compound & space group & case & measured & theory & volume [Å³ per atom] \\
\hline
ThTi2O6 & C2/c & - & volume = 12.11 Å³/atom (diffraction) & DFT-PBE & 12.4 \\
LuN2 & Fm-3m & - & - & PET-OMat-S (machine-learned potential) & 12.8 \\
Na2Au3In & R-3m & - & - & DFT-PBE & 22.0 \\
rock-salt strontium selenide & - & - & volume = 30.23 Å³/atom (diffraction) & DFT-PBE & 31.2 \\
MnFeAs & P-62m & - & volume = 13.38 Å³/atom (diffraction) & DFT-r2SCAN & 14.2 \\
Ca3Ni4Si11 & Amm2 & - & - & DFT-r2SCAN & 15.8 \\
Sc2Pb & Pnma & - & - & DFT-r2SCAN & 23.8 \\
CsCd2Se3 & Cm & no spin & - & r²SCAN+rVV10 & 32.7 \\
NiAs-type SnCu & P63/mmc & -1.2% biaxial strain in the (0001) plane & unstrained SnCu (P63/mmc): volume = 19.33 Å³/atom (diffraction) & SevenNet-l3i5 (machine-learned potential) & 19.1 \\
hcp osmium & - & - & volume = 13.99 Å³/atom (diffraction) & DFT-PBEsol & 13.9 \\
Tm4RuHg2Tl & P4/mmm & - & - & DFT-PBEsol & 22.4 \\
Ag3Sb & P4/mmm & - & Ag3Sb (Pmm2): volume = 18.69 Å³/atom (diffraction) & DFT-r2SCAN & 20.2 \\
NaAgCl4 & P2_1/c & - & - & HSEsol & 25.6 \\
CoCrF6 & I4/m & - & - & r²SCAN+U & 13.0 \\
vacancy-ordered double perovskite K2PdCl6 & Fm-3m & - & volume = 24.86 Å³/atom (diffraction) & r²SCAN+rVV10 & 24.7 \\
PdAgCd2 & Fm-3m & - & - & DFT-PBEsol & 17.2 \\